As measured, MnCO3 (R-3c, hexagonal axes, 30 atoms per cell, 295 K, diffraction) is found to have a volume of the conventional unit cell of 308.6 Å³.
As measured, CuCl (nantokite, F-43m, Z = 4) is found to have a volume of the conventional unit cell of 158.9 Å³.
As measured, Ga3Tb5 (Cr5B3 type, I4/mcm, 32 atoms per cell) is found to have a volume of the conventional unit cell of 832.3 Å³.
As measured, FeSi (P213, 8 atoms per cell) is found to have a volume of the conventional unit cell of 90.1 Å³.